Calculated properties

We ran r²SCAN on CaHoCuSe₃ (Cmcm, #63) and found that its mean Bader charge (Ca) is 1.53 e, its mean Bader charge (Ho) is 1.87 e, its mean Bader charge (Cu) is 0.27 e and its mean Bader charge (Se) is -1.22 e.
When Ti₃TaAl₂C₂ (P3m1, #156) ((101̄0) plane strained biaxially by -0.75%) is calculated with r²SCAN, the density of states within about 0.2 eV of the Fermi level is 0.344 states/eV per atom, the energy relative to the unstrained cell is 1.903 meV/atom and the mean in-plane stress, positive in tension is -2.833 GPa.
When the (0001) surface of NaNbSe2 (P63/mmc) is calculated with r²SCAN+rVV10, the surface ionization energy is 1.99 eV.
We ran r²SCAN+rVV10 with HSE06 band edges on a sulfur atom occupying a selenium lattice site (S_Se) in β-indium monoselenide (Δμ at the growth limit of lowest defect ΔH_f) and found that its formation energy with Fermi level at valence band top (charge 0) is 0.06 eV.
When Sr2CuWO6 (I4/mmm) is calculated with r²SCAN, the volume is 12.4 Å³ per atom. In experiments on Sr2CuWO6 (I4/m), the volume is 12.40 Å³/atom (diffraction).
We ran r²SCAN+rVV10 on an AuSn₄(001)/GeSb₂Te₄(0001) stack (remark: this method failed a lab check: work of separation) and found that its work of separation is 0.39 J/m².
We ran r²SCAN+rVV10 on Y₄AsTeSe₂ (P2/m, #10) and found that its mean Bader basin volume (Y) is 16.2 Å³, its mean Bader basin volume (As) is 33.6 Å³, its mean Bader basin volume (Te) is 38.4 Å³ and its mean Bader basin volume (Se) is 32.4 Å³.
When Ag2CaGeS2Se2 (Fmm2) is calculated with HSE, the density is 4.441 g/cm³, the mean distance to the nearest neighbour is 2.407 Å, the lattice constant a is 8.691 Å, the lattice constant b is 8.806 Å, the lattice constant c is 10.76 Å and the mean distance from the Ca site to its 4 nearest neighbours is 2.844 Å.